Simulation summary

A (111) film of YbPb3 (about 8 Å thick, with In for the outermost Pb) was studied in LDA (remark: doubtful), where its density of states within about 0.2 eV of the Fermi level equals 0.609 states/eV per atom. Within LDA, Ti<sub>2</sub>Co<sub>2</sub>Al (Immm, orthorhombic) is found to have a calculated band gap of 0.00 eV. a (111)-oriented PbTe<sub>3</sub> surface (P4/mmm, tetragonal) (top layer PbTe, then 2 Te and, on the other side, top layer 2 Te, then PbTe) was studied in r2SCAN+rVV10, where its mean surface energy equals 0.33 J/m² and its mean tensile surface stress averaged over directions equals -0.3 N/m. Within r²SCAN, Fe<sub>2</sub>Pd<sub>7</sub> (Fmmm, orthorhombic) is found to have an elastic constant (C11) of 229 GPa, an elastic constant (C12) of 167 GPa, an elastic constant (C13) of 138 GPa, an elastic constant (C22) of 226 GPa, an elastic constant (C23) of 161 GPa and an elastic constant (C33) of 233 GPa. Holes in the valence band of hibonite (CaAl<sub>12</sub>O<sub>19</sub>) was studied in r2SCAN + spin-orbit coupling, where its Seebeck coefficient at 900 K (doping 1e+18 per cm³) equals 664 μV/K, its Seebeck coefficient at 900 K (doping 1e+19 per cm³) equals 465 μV/K, its Seebeck coefficient at 900 K (doping 1e+20 per cm³) equals 267 μV/K and its Seebeck coefficient at 900 K (doping 1e+21 per cm³) equals 78 μV/K. Within r²SCAN, CrMnFe<sub>6</sub> (R-3m, rhombohedral) is found to have a formation energy of 0.10 eV/atom. Within r²SCAN, Ba<sub>3</sub>Ag<sub>2</sub>In (Cmmm, orthorhombic) is found to have a mean Bader charge (Ba) of 1.13 e, a mean Bader charge (Ag) of -1.07 e and a mean Bader charge (In) of -1.25 e. C<sub>16</sub>H<sub>11</sub>N<sub>3</sub>O<sub>2</sub> (P-1, triclinic) was studied in r2SCAN+rVV10, where its electrons per atom (filled shells, N 2p) equals 3.1 and its band centre from the valence band top (filled shells, N 2p) equals -4.83 eV. ScRuSi (Pnma) was studied in PBEsol, where its shear modulus equals 57 GPa and its Young's modulus equals 153 GPa. Within r2SCAN+rVV10 with HSE06 band edges, I-42d CuInTe2(001) on I4/m Ba2CaWO6(110) is found to have a valence offset (film less substrate) of 3.45 eV and a conduction offset (film less substrate) of 0.03 eV. Within r2SCAN+rVV10 with HSE06 band edges, ThP(100) [Fm-3m]/HfPdSn(100) [F-43m] (remark: this method failed a lab check: a barrier's change between two metals on one substrate) is found to have an electron barrier of 0.21 eV and a hole barrier of 0.37 eV. BaSrFeTaO6 (F-43m) was studied in HSE06+BSE (remark: not the ground state), where its binding energy of the lowest direct exciton equals 0.498 eV and its refractive index at 589 nm with excitons equals 2.228. Within r²SCAN, MnCo5Al6 (Cmmm) is found to have a magnetisation μ0M in r2SCAN of 0.13 T. Within r²SCAN, CoIn<sub>2</sub> (P4/mmm, tetragonal) is found to have a lattice constant a of 4.454 Å, a lattice constant c of 2.907 Å, a density of 8.309 g/cm³ and a mean distance to the nearest neighbour of 2.659 Å. As measured, CoIn2 (CuMg2 type, Fddd) has a density of 8.68 g/cm³. Within rVV10, Sn<sub>3</sub>Ge<sub>3</sub>Cl<sub>16</sub> (P1, triclinic) (uniaxial [100] strain of +3%) is found to have a volume of 26.3 Å³/atom. Within r²SCAN, a (101)-oriented Fe<sub>3</sub>Co<sub>4</sub>Si surface (I4/mmm, tetragonal) (top layer half a plane of Si, then Co) is found to have a tensile surface stress averaged over directions of 2.2 N/m. Within BEEF-vdW, Ga5N2Sb3 (Cm) (remark: doubtful: it includes the strain energy of another functional's geometry) is found to have a formation energy of 0.11 eV/atom. Hf<sub>2</sub>Co<sub>2</sub>Sn (Cmmm, orthorhombic) was studied in r²SCAN, where its states at Fermi level with spin-orbit coupling equals 0.57 per eV per atom. Within r²SCAN, YPd<sub>8</sub> (I4/mmm, tetragonal) is found to have a reflectance (450 nm) of 47 %, a reflectance (550 nm) of 56 %, a reflectance (633 nm) of 62 % and a reflectance (650 nm) of 63 %. Within r²SCAN, MnPt<sub>2</sub>Cu<sub>5</sub> (Pbam, orthorhombic) is found to have a sizes of spin moments (with spin-orbit coupling, Mn) of 3.96 μB. Within r2SCAN+U and HSE06, CaFeO<sub>2</sub>Cl (C2/m, monoclinic) is found to have a highest polar longitudinal frequency of 671 cm-1. Within PBEsol, Li<sub>2</sub>Mg<sub>2</sub>TlGaO<sub>6</sub> (C2, monoclinic) (+1.5% biaxial strain in (001), no Poisson relaxation) is found to have an energy relative to the unstrained cell of 4.203 meV/atom and a mean in-plane stress, positive in tension of 4.359 GPa. Zr<sub>2</sub>Pt<sub>2</sub>PbSn (R3m, rhombohedral) was studied in B1WC, where its calculated band gap equals 1.47 eV. Within HISS, In<sub>3</sub>GaP<sub>4</sub> (R3m, rhombohedral) is found to have a calculated smallest direct gap of 1.665 eV. Experimentally, In0.75Ga0.25P (P63mc) has a band gap of 1.6 eV (nanostructure, 10 K, photoluminescence assigned to band-to-band emission). C<sub>13</sub>H<sub>15</sub>NO<sub>3</sub> (P-1, triclinic) was studied in r2SCAN+rVV10 shifted to the HSE06 gap, where its refractive index at long wavelengths equals 1.75, its electronic permittivity equals 3.07, its refractive index at 589 nm equals 1.80, its birefringence at long wavelengths equals 0.373, its birefringence at 589 nm equals 0.444 and its Abbe number equals 20. NpPd<sub>2</sub>Si<sub>2</sub> (I4/mmm, tetragonal) (under biaxial strain of +3.6% in the (110) plane) was studied in HSE06 (remark: not the ground state), where its volume equals 18.0 Å³/atom. Within HSE06, Ni on Ti's site in rutile TiO2 (P42/mnm) (remark: further charges may be stable) is found to have a transition level above valence band (0/-1) of 0.45 eV, a transition level below conduction band (0/-1) of 2.95 eV, a transition level above valence band (-1/-2) of 0.79 eV and a transition level below conduction band (-1/-2) of 2.61 eV. a (01-12)-oriented Pt<sub>2</sub>BP<sub>7</sub>F<sub>24</sub> surface (R3m, rhombohedral) was studied in r2SCAN+rVV10, where its surface energy equals 0.10 J/m2. Within r²SCAN, SrCa<sub>3</sub>Hf<sub>4</sub>O<sub>12</sub> (Pm, monoclinic) is found to have a largest longitudinal e of 0.34 C/m², a largest longitudinal d of 1.6 pC/N, a largest shear d of 2.0 pC/N, a size of hydrostatic d of 0.3 pC/N, a largest longitudinal g of 6.5 mV m/N and a largest thickness coupling k2 of 0.2 %. Within r2SCAN+rVV10, a (01-15)-oriented rhombohedral P surface (top layer P, then P) is found to have an outer atoms move out from slab middle (P) of -0.07 Å. YIrZn (Cmcm, orthorhombic) was studied in r²SCAN, where its shear modulus equals 48.8 GPa, its Young's modulus equals 130 GPa, its Poisson ratio equals 0.33, its density equals 10.2 g/cm³, its hydrostatic bulk modulus equals 125 GPa and its universal anisotropy index equals 0.21. Cd2Hg3SSe4 (R3m) was studied in Stillinger-Weber (force field) (remark: without LO-TO splitting), where its highest zone-center phonon frequency equals 352 cm-1.